DFT results

When Hf4MnPd3 (P4/mmm, No. 123) is calculated with DFT-r2SCAN, the cell volume per atom is 17.4 Å^3/atom. When ZnBeSi2N4 (Pc, No. 7) is calculated with DFT-HSE06, the cell volume per atom is 9.3 Å^3/atom. We ran DFT-r2SCAN on Ba2AgCoN2 (Pmmm, No. 47) and found that its cell volume per atom is 20.6 Å^3/atom. We ran DFT-HSE06 on monoclinic KClO3 and found that its cell volume per atom is 18.1 Å^3/atom. Experimentally, KClO3 (P21/m) has a volume of 17.05 Å³/atom (diffraction). We ran DFT-r2SCAN on a random solid solution of Ga0.938Mo0.062P (F-43m, No. 216) and found that its cell volume per atom is 20.3 Å^3/atom. We ran DFT-r2SCAN on Ti6Sb2O (P-3m1, No. 164) and found that its cell volume per atom is 15.9 Å^3/atom. We ran DFT-HSE06 on ordered Cd0.75Zn0.25Te0.75S0.25 (Pmm2, No. 25) and found that its cell volume per atom is 30.9 Å^3/atom. We ran r²SCAN+rVV10 on Cs4Li2BiSb (P-6m2, No. 187) and found that its cell volume per atom is 42.4 Å^3/atom. We ran DFT-r2SCAN on Mg2TaNi3Sb3 (Cc) and found that its cell volume per atom is 18.0 Å^3/atom. We ran DFT-r2SCAN on ZrTaNb (Imma, No. 74) and found that its cell volume per atom is 20.2 Å^3/atom. We ran DFT-PBEsol on Sc6TiV3Ag2 (I4mm) (remark: not the ground state; doubtful) and found that its cell volume per atom is 18.9 Å^3/atom. We ran r²SCAN+D3(BJ) on C12H16Cl2AgN4O2 (P-1, No. 2) and found that its cell volume per atom is 10.0 Å^3/atom. We ran MACE-MPA-0 (machine-learned potential) on Co3NiAl2 (Cm, No. 8) (-1.6% (100) biaxial strain) and found that its cell volume per atom is 11.6 Å^3/atom. We ran r²SCAN+rVV10 on Ba3SrBi2S (Immm, No. 71) and found that its cell volume per atom is 42.0 Å^3/atom. When DyNiSi (Pnma, No. 62) is calculated with DFT-r2SCAN, the cell volume per atom is 16.8 Å^3/atom. We ran r²SCAN+SOC on TiVMo2Pd2 (Imma, No. 74) and found that its cell volume per atom is 15.0 Å^3/atom. We ran DFT-PBEsol on Y4In2O (P21/m, No. 11) and found that its cell volume per atom is 25.4 Å^3/atom. When MgCo5Al4 (P4/mmm, No. 123) is calculated with DFT-r2SCAN, the cell volume per atom is 11.7 Å^3/atom. When ordered Cd0.5Zn0.5GeSb2 (I-4, No. 82) is calculated with DFT-r2SCAN, the cell volume per atom is 30.0 Å^3/atom. When Cu6Al5 (Cmmm, No. 65) is calculated with DFT-r2SCAN, the cell volume per atom is 13.4 Å^3/atom. We ran DFT-r2SCAN on Ni2HfSi (Pnma) and found that its cell volume per atom is 13.3 Å^3/atom. We ran r²SCAN+U on CaZnV2O6 (P-1, No. 2) and found that its cell volume per atom is 13.4 Å^3/atom. We ran DFT-PBEsol on SnGe3Si6 (I-4m2) and found that its cell volume per atom is 22.0 Å^3/atom. We ran DFT-r2SCAN on Zn2Ga3 (C2/m, No. 12) and found that its cell volume per atom is 16.5 Å^3/atom. When Ru5Ge (P2/m, No. 10) is calculated with HSEsol, the cell volume per atom is 13.3 Å^3/atom. When ordered Bi2Te2Se0.5S0.5 (P2/m, No. 10) is calculated with GFN1-xTB (tight binding) (remark: doubtful: it relaxed to a cell whose proportions differ from the given one's by over 8%), the cell volume per atom is 27.8 Å^3/atom. When RbBaHgBr5 (C2/c, No. 15) is calculated with r²SCAN+rVV10, the cell volume per atom is 40.5 Å^3/atom. When V6Si5 (Ibam, No. 72) is calculated with DFT-r2SCAN, the cell volume per atom is 12.9 Å^3/atom. As measured, it has a volume of 13.22 Å³/atom (diffraction). When NaAlSi6O(CN2)4N6 (P21, No. 4) is calculated with PBE0, the cell volume per atom is 13.4 Å^3/atom. When δ-YH2 is calculated with DFT-r2SCAN, the cell volume per atom is 11.7 Å^3/atom. Measurements on YH2 (Fm-3m) find a volume of 12.02 Å³/atom (diffraction). When ZrSe3 (P21/m, No. 11) is calculated with DFT (LDA), the cell volume per atom is 22.3 Å^3/atom. Experimentally, it has a volume of 23.89 Å³/atom (diffraction). We ran DFT-PBEsol on BaIrGa2 (Cmmm) and found that its cell volume per atom is 22.8 Å^3/atom.